crystal  space group  case  functional  remark  result  experiment
sulfur  P-1  at 1 GPa  r²SCAN+D3(BJ)  -  cell length a 5.275 Å; lattice parameter b 9.509 Å; unit-cell edge length c 14.12 Å; density ρ 2.191 g/cc; ⟨dNN⟩ 2.043 Å; d_min(S–first shell) 2.039 Å  S (octahedral (orthorhombic), Fddd) at ambient pressure: density = 2.07 g/cm³ (273 K)
cubic Laves phase Co2Nb  -  -  r²SCAN+rVV10  -  cell length a 6.758 Å  a = 6.778 Å (293 K, X-ray powder diffraction with Si internal standard)
Ta2V  P4/nmm  -  DFT-r2SCAN  -  cell length a 3.210 Å; unit-cell edge length c 9.642 Å; density ρ 13.80 g/cc; ⟨dNN⟩ 2.748 Å; mean interatomic distance between tantalum and its 14 nearest neighbouring atoms 2.999 Å  -
O5PdS2  C2/c  +2.4% biaxial strain in the (010) plane  rev-vdW-DF2  -  cell length a 11.87 Å; lattice parameter b 6.108 Å; unit-cell edge length c 6.535 Å; density ρ 3.513 g/cc; ⟨dNN⟩ 1.604 Å; d_min(S–first shell) 1.517 Å  -
Al3Ga2N5  R3m  -  DFT-r2SCAN  -  cell length a 3.126 Å; unit-cell edge length c 38.30 Å; density ρ 4.463 g/cc; ⟨dNN⟩ 1.899 Å  -
HSe2Ta  R3m  -  r²SCAN+D3(BJ)  -  cell length a 3.420 Å; unit-cell edge length c 19.98 Å  -
AmCl2  P2_1/c  -  DFT-PBEsol  doubtful  cell length a 6.619 Å; unit-cell edge length c 6.803 Å  -
Co6NiPt  Pmm2  -  DFT-r2SCAN  -  cell length a 2.570 Å; lattice parameter b 8.173 Å; unit-cell edge length c 4.341 Å; density ρ 11.06 g/cc; ⟨dNN⟩ 2.461 Å  -